First-principles data

| formula | space group | system | theory | remark | result | experiment |
|---|---|---|---|---|---|---|
| hexagonal dysprosium rhenium carbide Dy12Re5C15 | P-62m | - | r²SCAN | metallic, and in good metals electrons carry most of the heat | bulk/shear modulus ratio 1.83; longitudinal speed of sound 4.88 km s⁻¹; transverse speed of sound 2.74 km s⁻¹; average elastic wave velocity vm 3.05 km s⁻¹; θ_Debye 363 K; amorphous limit of the lattice thermal conductivity 0.92 W/(m K) | - |
| monoclinic Sc6Zn2CS | C2/m | - | HSE | - | computed band gap 0.00 eV | - |
| orthorhombic niobium oxide Nb2O5 | Pnma | - | r²SCAN | - | computed direct band gap 3.70 eV | Nb2O5 (orthorhombic, Pbam): band gap = 3.5 eV |
| alpha-WB | I41/amd | calculated at 600 K | r²SCAN | metallic, and in good metals electrons carry most of the heat; by r2SCAN, their part is 49 W/(m K) at 300 K; the lattice part leaves out scattering by electrons, so may be too high | lattice thermal conductivity κL 12 W/(m K); isotope-pure lattice thermal conductivity (LTC) 12 W/(m K); phonon thermal conductivity κph in grains of size 100 nm 8.3 W/(m K); lattice thermal diffusivity (D_lat) 3.3 mm²/s; isochoric heat capacity Cv 3.69 MJ/(m³ K); anharmonic phonon line width in % of frequency (heat-capacity-weighted average) 2.2 | - |
| LuBiO4 | P2/c | - | GGA-PBEsol | - | volume 12.5 Å^3/atom | - |
| monoclinic rubidium silver thorium selenide Rb2Ag2ThSe4 | C2/m | - | r2SCAN+rVV10 shifted to the HSE06 gap | - | computed absorption edge offset above Eg 0.51 eV; direct absorption onset at α = 10 μm⁻¹ 3.29 eV; direct optical absorption coefficient α at λ = 589 nm 0.059 per μm; ideal solar cell efficiency for a 0.5 μm thick absorber with direct absorption only 11.9 % | - |
| BaSrPtZn | R3m | - | r2SCAN+D3(BJ)-ATM | - | volume 34.7 Å^3/atom | - |
| Tl2Cu2SnTe4 | Fmm2 | - | r²SCAN | - | modulus of elasticity in shear 15 GPa; Young's modulus 39 GPa | - |
| monoclinic AsS2 | C2/m | - | r2SCAN+D3(BJ) | - | volumetric mass density 3.590 g/cc; mean nearest-neighbor separation 2.183 Å; a-axis lattice constant 14.65 Å; cell length b 3.683 Å; unit-cell edge length c 11.41 Å; β angle of the conventional unit cell 123.3 ° | - |
| rhombohedral tantalum sulfide TaS2 | R-3m | Ag_Ta, 1 out of 8 | LDA | - | near-Fermi-level density of states (DOS, window half-width ≈ 0.4 eV) 0.461 states/eV per atom | - |
| Ir2GaAl | P4/mmm | - | GGA-PBEsol | - | E_f -0.65 eV atom⁻¹ | - |
| tetragonal francium lead chloride Fr2PbCl4 | I4/mmm | - | r²SCAN | - | volume 40.7 Å^3/atom | - |
| Ca2Pt2In3Ga | Cm | - | r²SCAN | - | stiffness coefficient c11 103 GPa; stiffness coefficient c12 52.6 GPa; stiffness coefficient c13 47.1 GPa; stiffness coefficient c22 132 GPa; stiffness coefficient c23 75.8 GPa; stiffness coefficient c33 102 GPa | - |
| Fe(110) on BaWO4(001) (scheelite structure) | - | - | r2SCAN+rVV10 | - | vertical distance across the interface 1.51 Å | - |
| TiO2-II | - | - | HISS | - | computed direct gap Eg,dir 5.020 eV | TiO2 (anatase, I41/amd): smallest direct gap = 3.98 eV (experiment quoted from earlier work) |
| cubic Ni-Pd compound Ni2Pd | Fd-3m | - | r²SCAN | - | magnetic polarization J 0.51 T; spin polarisation at the Fermi level -82 % | - |
| orthorhombic V-Co-Pt compound VCo2Pt6 | Fmmm | - | r²SCAN | - | free-carrier plasma frequency 5.22 eV; rms band velocity at the Fermi level 5.05 ×10⁵ m/s; figure of merit ρ0λ 10.6 ×10⁻¹⁶ Ω m²; minimum plasma energy ħω_p 3.75 eV; highest plasma frequency ωp in any direction 5.83 eV; ρλ product along the best axis 8.57 ×10⁻¹⁶ Ω m² | - |
| tetragonal cobalt gallium rhodium oxide CoGaRhO4 | P4122 | calculated at 600 K | r2SCAN+U | - | phonon frequency below which 50% of the heat is carried 65 1/cm; phonon frequency below which 90% of the heat is carried 124 1/cm | - |
| Hf7Ti2Ge2N8 | P-6m2 | (0001) surface, slab: large | BEEF-vdW, on RPBE's structures | - | energy of adsorption Ead of hydrogen at the BEEF-vdW level -0.23 eV | - |
| trigonal barium strontium antimonide BaSr2Sb2 | P-3m1 | - | r2SCAN+rVV10 | - | dω/dP of the highest-frequency phonon 4.9 cm-1/GPa; −d ln ω_max/d ln V 0.80; lowest mode Grüneisen constant from 50 cm-1 upwards 0.1; bulk modulus B 23 GPa | - |
| zinc blende MgS | - | N_S | the study of a defect in HSE06 (with r2SCAN's lattice and size correction) | - | donor ionisation energy EC − ED calculated with HSE06 3.73 eV; defect acceptor charge transition level (CTL) relative to EV from the HSE06 hybrid functional 1.35 eV; ionisation energy of the defect's deepest level with respect to the nearer band edge (HSE06) 1.35 eV | - |
| WMoSe2S2 | P-6m2 | Se vacancy, in the growth that favours it most | r2SCAN+rVV10 with HSE06 band edges | - | defect formation energy with EF halfway between the VBM and CBM 1.69 eV | - |
| scheelite-type ZrGeO4 | - | - | r²SCAN | - | crystal elongation from the Wulff construction 1; equilibrium crystal shape (ECS) flatness 1.331; area fraction of the dominant facet family in the Wulff shape 35 %; weighted surface energy of the Wulff shape 1.41 J/m²; energy of formation of a 5 nm nanocrystal -2.684 eV atom⁻¹; particle sphericity from the Wulff construction 0.95 | - |
| Ba3Gd2O7 | I4/mmm | - | r²SCAN | - | absorptive part of the interband relative permittivity at 0.5 eV 0.77; absorptive part of the interband relative permittivity at 0.75 eV 20; absorptive part of the interband relative permittivity at 1 eV 17; absorptive part of the interband relative permittivity at 1.25 eV 4.8; absorptive part of the interband relative permittivity at 1.5 eV 2.1; absorptive part of the interband relative permittivity at 2 eV 0.66 | - |
| tetragonal barium telluride BaTe2 | I4/mcm | As_Te | r2SCAN+rVV10 with HSE06 band edges | - | ε(0/1-) − Ev 0.31 eV; Ec − ε(0/1-) 0.81 eV | - |
| monoclinic Y-Cu-Ag compound Y8CuAg2 | C2/m | - | r²SCAN | - | free-carrier plasma frequency 1.89 eV; rms band velocity at the Fermi level 2.02 ×10⁵ m/s; figure of merit ρ0λ 29.3 ×10⁻¹⁶ Ω m²; minimum plasma energy ħω_p 1.71 eV; highest plasma frequency ωp in any direction 2.15 eV; ρλ product along the best axis 24.1 ×10⁻¹⁶ Ω m² | - |
| tetragonal Nb-Ag-Zn compound NbAgZn2 | P4/mmm | - | r²SCAN | - | electric field gradient Vzz at Nb 6.35 ×10²¹ V/m²; ηQ(Nb) 0.00; Nb NQCC (absolute value) 49.1 MHz; highest zero-field quadrupole resonance frequency of the Nb nuclei 8.19 MHz; electric field gradient Vzz at Ag 2.95 ×10²¹ V/m²; ηQ(Ag) 0.00 | - |
| CrVF6 | R-3 | - | r2SCAN+U | - | stiffness coefficient c11 81.9 GPa; stiffness coefficient c12 -13.8 GPa; stiffness coefficient c13 36.7 GPa; stiffness coefficient c33 120 GPa; stiffness coefficient c44 67.9 GPa; stiffness coefficient c14 -32.1 GPa | - |
| BiSc(BO3)2 | R-3 | - | r²SCAN | - | electron Fröhlich parameter αe 3.22; conduction-band polaron binding energy 213 meV; electron-polaron mass m_pol 2.4 mₑ; hole Fröhlich coupling constant 4.18; polaron binding energy for holes 279 meV; hole polaron effective mass 5.6 mₑ | - |
| rhombohedral Co2Fe3W(PO4)6 | R3 | - | r2SCAN+U shifted to the HSE06 gap | - | long-wavelength index of refraction 1.88; electronic part of the relative permittivity (εel) 3.54; refractive index at 589 nm 2.01; double refraction at long wavelengths 0.024; Δn(589 nm) 0.139; direct absorption onset at α = 1 μm⁻¹ 2.21 eV | - |
| tetragonal Fe-Ir compound Fe4Ir | I4/m | - | r²SCAN | - | ratio of absorption cross-section to particle volume for a small sphere suspended in water at wavelengths of 400 to 700 nm 13 μm²/μm³; ratio of absorption cross-section to particle volume for a small sphere suspended in water at wavelengths of 700 to 1350 nm 4.4 μm²/μm³ | - |
| Si3N4 glass | - | I_N | HSE | this method failed its lab check in oxides; a learned potential made the glass | σ of ε(+2/0) − E_VBM over sites 0.45 eV | - |